Computed values

Crystal & Symmetry & System & Theory & Remark & Result & expt. \\
\hline
TiMnSb & P4/nmm & - & r²SCAN & - & Mn–Sb nearest-neighbor distance 2.77 Å; Ti–Sb nearest-neighbor distance 2.84 Å & - \\
monoclinic K4LiPu3O8 & C2/m, no. 12 & - & r2SCAN+U & - & plasma energy ħω_p 0.61 eV; rms electron group velocity at EF 1.10 ×10⁵ m/s; ρ0λ product 159 ×10⁻¹⁶ Ω m²; ħω_p,min 0.04 eV; highest plasma frequency ωp in any direction 1.06 eV; resistivity–mean free path product along the best axis 53.7 ×10⁻¹⁶ Ω m² & - \\
monoclinic MgCuZn11 & C2/m, no. 12 & - & r²SCAN & - & plasma energy ħω_p 6.96 eV; rms electron group velocity at EF 9.17 ×10⁵ m/s; ρ0λ product 9.98 ×10⁻¹⁶ Ω m²; ħω_p,min 6.60 eV; highest plasma frequency ωp in any direction 7.39 eV; resistivity–mean free path product along the best axis 9.29 ×10⁻¹⁶ Ω m² & - \\
monoclinic Rh4SiB & C2/c, no. 15 & - & r²SCAN & - & density of electronic states at εF 0.56 per eV per atom & - \\
monoclinic H2V2O5 & C2/m, no. 12 & +1.2% biaxial strain in the (001) plane & GGA-PBEsol & - & volume per atom 9.2 A^3/atom & - \\
monoclinic Ga2Al3O8 & C2/m, no. 12 & +1% biaxial strain in the (010) plane & SevenNet-0 (machine-learned potential) & - & strain-induced change in total energy 1.889 meV/atom; avg. in-plane stress (+ = tension) 2.968 GPa & - \\
trigonal Ni6V2O11 & P-3, no. 147 & - & r2SCAN+U & - & heat of formation -1.51 eV/atom & - \\
TiSi2(001) (Fddd) on top of BaCu2O2(001) & - & - & r2SCAN+rVV10 & - & shortest nearest-neighbor distance across the interface 1.86 Å; interface dipole potential step ΔV 2.19 eV & - \\
BePt on a-ZrO2 & - & - & r2SCAN with HSE06 band edges & a learned potential made the glass; doubtful & Schottky barrier height for holes 3.755 eV & - \\
K2FeVS4 & Fddd & - & r2SCAN+rVV10 & - & CBM effective mass 1.90 mₑ & - \\
cubic RbK2BiSe3 & P2_13, no. 198 & - & HSE & - & calculated Eg (direct) 2.99 eV; calculated band-gap energy (incl. SOC) 2.59 eV; calculated minimum direct band gap with spin-orbit coupling 2.61 eV & - \\
SrCuScS3 & Cmcm & Zr on Sc's site & r2SCAN with HSE06 band edges & further charges may be stable & unpaired electron count at charge +1 0.00; unpaired electron count at charge 0 1 & - \\
BaPd2In & Pmmn & - & r²SCAN & - & density of electronic states at εF 0.34 per eV per atom & - \\
tetragonal Li2PbZrF8 & I-4, no. 82 & - & r2SCAN shifted to the HSE06 gap & - & threshold energy for direct absorption of 1 per micrometer 6.79 eV; calculated E_onset − Eg 0.08 eV; threshold energy for direct absorption of 10 per micrometer 6.79 eV; absorption coefficient at 589 nm from direct transitions 0.00 per μm; ideal solar cell efficiency for a 0.5 μm thick absorber with direct absorption only 0.0 % & - \\
C-type Dy2O3 & - & phosphorus substituting for dysprosium, site 24d at 0.28 0 0.25 & DD-RSH-CAM & further charges may be stable; 4f levels left out & E(2+/0) - E_VBM 4.94 eV; E_CBM - E(2+/0) 1.97 eV & - \\
monoclinic Ca2Os3B5 & C2, no. 5 & - & r²SCAN & - & volume per atom 14.0 A^3/atom & volume 14.06 Å³/atom (diffraction) \\
monoclinic Th4Ge3N2 & C2/m, no. 12 & - & r²SCAN & - & bulk modulus B 71 GPa & - \\
Ti2CSb & P63/mmc & - & r²SCAN & - & Ti–C nearest-neighbor distance 2.16 Å; Ti–Sb nearest-neighbor distance 2.89 Å & - \\
tetragonal AgBiW2O8 & I-4, no. 82 & - & r²SCAN & - & lattice parameter a 5.311 Å; lattice parameter c 11.47 Å; mass per unit volume 8.342 g/cm^3; average nearest-neighbour interatomic distance 1.906 Å & - \\
monoclinic Am5As2O10Cl & C2/m, no. 12 & - & r²SCAN & - & net magnetic moment μ 0.00 μ_B/atom & - \\
Y3Sn & Pm-3m & - & r²SCAN & - & modulus of rigidity 35 GPa; Young modulus 86 GPa & - \\
CoAl(110) on top of Si(110) & - & - & r2SCAN+rVV10 & this method failed a lab check: work of separation & work of separation 3.10 J m-2 & - \\
cubic Sr4MnFe3O12 & Im-3m, no. 229 & - & r2SCAN+U & - & volume-normalized absorption cross section of a small nanosphere in water (400–700 nm) 16 μm²/μm³; volume-normalized absorption cross section of a small nanosphere in water (700–1350 nm) 17 μm²/μm³ & - \\
Bi2Ge3O9 & P63/m & at 300 K & r²SCAN & - & isochoric heat capacity Cv 2.08 MJ/(m³ K) & - \\
hexagonal Zr3IrPtAuZn3 & P-6, no. 174 & - & r²SCAN & - & density of electronic states at εF 0.47 per eV per atom & - \\
La3MgAlS7 & P63 & at 600 K & r²SCAN & - & frequency below which phonons contribute 50% of κL in 100 nm grains 41 cm⁻¹; frequency below which phonons contribute 90% of κL in 100 nm grains 154 cm⁻¹ & - \\
monoclinic Ta2CoP & P2_1/m, no. 11 & - & r²SCAN & - & plasma energy ħω_p 3.12 eV; rms electron group velocity at EF 3.43 ×10⁵ m/s; ρ0λ product 18.6 ×10⁻¹⁶ Ω m²; ħω_p,min 2.53 eV; highest plasma frequency ωp in any direction 3.94 eV; resistivity–mean free path product along the best axis 11.8 ×10⁻¹⁶ Ω m² & - \\
monoclinic CsCrPuCl6 & C2, no. 5 & - & r2SCAN+U+rVV10 & - & ΔE_hull 74 meV/atom; mass per unit volume 3.48 g/cm^3; formation energy with SOC -1.994 eV/atom & - \\
triclinic C38H30S2 & P-1, no. 2 & - & HSE & - & calculated band gap 1.55 eV & - \\
cubic GeV4Se4S4 & F-43m, no. 216 & - & r²SCAN & - & CBM effective mass 1.10 mₑ & - \\
monoclinic ordered Na0.25Li5.75MnCl8 & C2/m, no. 12 & - & r2SCAN+U & the magnetic order is undecided & maximum on-site magnetic moment 4.48 Bohr magnetons; Js 0.00 T; energy by which FM order is favored over the best competing order -1 meV per magnetic atom & - \\
monoclinic KPrPdO3 & C2/m, no. 12 & at 300 K & r²SCAN & - & median free path ℓ of the phonons that carry heat 37 nm; median heat-carrier speed 3.0 km/s; median lifetime of heat-carrying phonons 11 ps & - \\